Simulation summary

When cubic NaO4Cl [F-43m] is calculated with rSCAN, the calculated VBM–CBM gap is 5.29 eV.
We ran G0W0 with spin-orbit coupling on NbO$_{4}$Sb [Pna2$_{1}$] and found that its calculated VBM–CBM gap is 4.12 eV. Measurements on NbO4Sb (Pna21) find a band gap of 3.1 eV (powder).
We ran HSE on BaLi$_{2}$S$_{4}$Sn [I$\bar{4}$2m] and found that its calculated VBM–CBM gap is 3.59 eV. Measurements on it find a band gap of 3.07 eV (powder).
We ran r²SCAN+rVV10 on C$_{3}$O$_{2}$Ti$_{5}$ [R$\bar{3}$m] and found that its calculated VBM–CBM gap is 0.00 eV.
We ran AM05 on L12 Pd$_{3}$Ti [Pm$\bar{3}$m] and found that its calculated VBM–CBM gap is 0.00 eV.
When Be₂Zn₃SeSTe₃ [Pm] is calculated with HSEsol, the calculated VBM–CBM gap is 1.46 eV.
We ran optB86b-vdW on PbS$_{2}$Sn [Pmn2$_{1}$] and found that its calculated VBM–CBM gap is 0.00 eV. Experiment gives PbS2Sn (Pnma) an optical gap of 1.05 eV.
When rock-salt NaF [Fm-3m] is calculated with GGA-PBEsol, the calculated VBM–CBM gap is 6.18 eV. Experiment gives NaF (Fm-3m) a band gap of 11.5 eV.